With r²SCAN, we obtain for In2CaGe (Fm-3m) a volume of 25.4 Å³ per atom. Calculations on Sc2GeTe (P63/mmc) with HISS yield a volume of 23.3 Å³ per atom. With r²SCAN, we obtain for HfIr3 (Pm-3m) a volume of 15.3 Å³ per atom. As measured, HfIr3 (Pm-3m) has a volume of 15.23 Å³/atom (diffraction). Calculations on PdCu5Zn6 (Cmmm) with r²SCAN yield a volume of 12.8 Å³ per atom. With r²SCAN, we obtain for orthorhombic BaZn2P2 (Pnma) a volume of 21.2 Å³ per atom. Experiment gives BaZn2P2 (I4/mmm) a volume of 21.37 Å³/atom (diffraction). Calculations on orthorhombic ordered Sn0.375Si0.125Ge0.5 (Amm2) (+1% (100) biaxial strain) with PBEsol yield a volume of 27.1 Å³ per atom. Calculations on tetragonal Fe6Co (I4/mmm) with MACE-MPA-0 (machine-learned potential) yield a volume of 11.8 Å³ per atom. With HSE06, we obtain for ZnB2O4 (R-3) a volume of 8.4 Å³ per atom. Calculations on rhombohedral CdZn4Se4Te (R3m) (external pressure of 2 GPa) with GAM yield a volume of 26.2 Å³ per atom. With r²SCAN, we obtain for ScGa2Al (P4/mmm) a volume of 16.8 Å³ per atom. With r²SCAN+rVV10, we obtain for triclinic PtN2O7 (P-1) a volume of 12.7 Å³ per atom. With r²SCAN, we obtain for elpasolite Cs2KInF6 a volume of 19.8 Å³ per atom. Calculations on rhombohedral Al3VO6 (R3) with r²SCAN yield a volume of 8.9 Å³ per atom. Calculations on Nb with LDA yield a volume of 17.0 Å³ per atom. Measurements on it find a volume of 17.98 Å³/atom (diffraction). Calculations on orthorhombic SiSeO (I212121) with PET-MAD-S 1.6 (machine-learned potential) yield a volume of 20.7 Å³ per atom. With r²SCAN, we obtain for orthorhombic NbSnSb (Fmmm) a volume of 22.1 Å³ per atom.